Ca2AuN (space group Fm-3m) by LAK => computed smallest direct gap 0.789 eV
LiFe2O2N (space group Cmc21) by DFT-PBE => largest atomic moment 2.84 μB, magnetisation 0.00 T, lead of parallel spins over the best other order -539 meV per magnetic atom
monoclinic CuCr4VS8 (space group Cm) by DFT (r2SCAN) => largest atomic moment 2.72 μB, magnetisation 0.00 T, lead of parallel spins over the best other order -11.7 meV per magnetic atom
ZrSn3C4 (space group P-43m) by DFT-PBEsol => static dielectric constant 16.2
perovskite KMgF3 by DFT-PBEsol => volume 12.7 Å³ per atom [observed: volume 12.70 Å³/atom (diffraction)]
LiCoTaSe4 (space group R3m) by DFT-PBEsol => density 7.40 g/cm³, states at Fermi level 0.55 per eV per atom
RbKSn2F6 (space group R3) by DFT (LDA) => computed least direct gap 3.82 eV
triclinic La2CrO2Br4 (space group P-1) by r2SCAN+U => density 5.12 g/cm³, energy above competing phases 52 meV/atom
Bi2O2Se (space group I4/mmm) by r2SCAN, of the electrons alone, at long wavelengths => refractive index 3.311, birefringence 0.414
cubic LiTiAl6 (space group Fm-3m) by DFT (r2SCAN) => volume 15.6 Å³ per atom
tetragonal Mo2BrF5 (space group I41md) by r2SCAN+U => largest altermagnetic splitting 0.36 eV, mean altermagnetic splitting 0.072 eV, lead of the best altermagnetic order over the best other 6.8 meV per magnetic atom
rock-salt YS (space group Fm-3m) by DFT-PBEsol => density of states within about 0.4 eV of the Fermi level 0.419 states/eV per atom, shear modulus (Hill average) 47.32 GPa, Young's modulus (Hill average) 123.3 GPa, elastic constant C11 265.0 GPa, elastic constant C12 23.95 GPa, elastic constant C44 22.29 GPa [observed: shear modulus 48.9 GPa (from the elastic constants, on a single crystal), Young's modulus 125.5 GPa (single crystal, isotropic average of ultrasonic single-crystal elastic constants), C11 250 GPa, C12 20 GPa, C44 30 GPa]
rhombohedral Li14Al2Si3 (space group R3m) by DFT-PBE => volume 15.2 Å³ per atom
monoclinic RbAu(IO3)4 (space group C2) by DFT (r2SCAN) => electronic permittivity by r2SCAN 3.90
InCu2Sb (space group P-6m2) by DFT-PBEsol => lowest optical phonon at the zone centre (negative if imaginary) 111.6 cm⁻¹, resistivity from phonons at 300 K (in the basal plane) 6.252 μΩ cm, resistivity from phonons at 300 K (along c) 9.880 μΩ cm, electron-phonon coupling constant λ 0.298, electrons' mean free path at 300 K 16.64 nm
cubic LuZnSn (space group F-43m) by DFT (LDA) => lowest optical phonon at the zone centre (negative if imaginary) 137.9 cm⁻¹